Calculations on Nb2WMo2 (space group Cmcm, #63) with r2SCAN yield an average volume per atom of 16.5 Å³ per atom.
Calculations on NiTa2O6 (nickel tantalate) (space group P4_2/mnm, #136) with MS2 yield an average volume per atom of 11.2 Å³ per atom. When it is measured, the volume is 11.33 Å³/atom (diffraction).